crystal, symmetry, case, functional, average volume per atom [Å³ per atom], measured
tetragonal AuRbCs4O2S, P4/mmm, -, HSE06 hybrid DFT, 36, -
tetragonal Pb2RbBr5, I4/mcm, -, HSEsol, 32, volume 32.05 Å³/atom (diffraction)
Rb2SiF6, Fm-3m, -, PET-MAD-S 1.6 (machine-learned potential), 16, -
In2Te, P-3m1, -, HSE06+D3, 29, -
hexagonal NiTiGe, P-62m, (10-10) in-plane biaxial strain of -1.6%, DFT (PBEsol), 13, -
hexagonal Ni6GeSi2, P-6, -, DFT (PBEsol), 11, -
orthorhombic V2AlO4, Cmmm, -, r2SCAN meta-GGA, 10, V2AlO4 (Fd-3m): volume 9.82 Å³/atom (diffraction)
monoclinic CuBa2P2, C2/m, -, r2SCAN+rVV10, 26, -
hexagonal VP, P-6m2, -, PET-MAD-S 1.6 (machine-learned potential), 13, VP (P63/mmc): volume 13.62 Å³/atom (diffraction)
HgSb4S8, C2/c, -, MS2, 24, volume 24.23 Å³/atom (diffraction)
triclinic C16H14N4O5, P-1, -, r2SCAN+rVV10, 9, -
rhombohedral MnFe3Si4, R3, -, r2SCAN meta-GGA, 11, -
monoclinic IrInFeS5, P2/m, -, r2SCAN+rVV10, 19, -
triclinic SnCd2Se3S, P1, -, HSE06 hybrid DFT, 29, -
triclinic H3O5Re, P-1, -, r2SCAN+rVV10, 11, -
cubic InMn4CuSe8, F-43m, -, r2SCAN meta-GGA, 22, -
C4H6O2S2, P-1, -, PET-OMAD-S+D3(BJ) (machine-learned potential), 10, "volume 10.92 Å³/atom (153 K, diffraction)"
tetragonal Cr5Si3, I4/mcm, spin-paired calculation, r2SCAN meta-GGA, 12, Cr5Si3 (I4/mcm): volume 12.18 Å³/atom (diffraction)
orthorhombic TiInCuS3, Cmcm, -, r2SCAN meta-GGA, 19, -
triclinic CrCaP2O7, P-1, -, r2SCAN+U, 12, volume 11.85 Å³/atom (diffraction)
trigonal CuNiP2, P-3m1, -, GAM, 13, -
orthorhombic MoBiSr4H4, Cmmm, -, HSE06 hybrid DFT, 24, -
ZnGa6Al, P4/mmm, at 10 GPa, OFR2, 15, -
La5Zn2Ge, I4/mcm, -, r2SCAN meta-GGA, 29, -
monoclinic Hf2ScSr3As6, C2/m, -, r2SCAN+rVV10, 25, -
orthorhombic ordered Mg0.5Hg0.5S, Pna2_1, -, DFT (PBEsol), 24, -
tetragonal UNa3N3, I4/mcm, -, r2SCAN meta-GGA, 15, -
tetragonal Al2IrMn, I4/mmm, -, r2SCAN meta-GGA, 14, -
monoclinic NiCs2P2S6, P2_1/c, -, r2SCAN+rVV10, 26, volume 26.35 Å³/atom (diffraction)
ZnAuO2, P-1, -, r2SCAN meta-GGA, 12, -
tetragonal NiFeHfSi2, I-4m2, -, DFT (PBEsol), 13, -
orthorhombic AlGa2Y6, Immm, -, r2SCAN meta-GGA, 27, -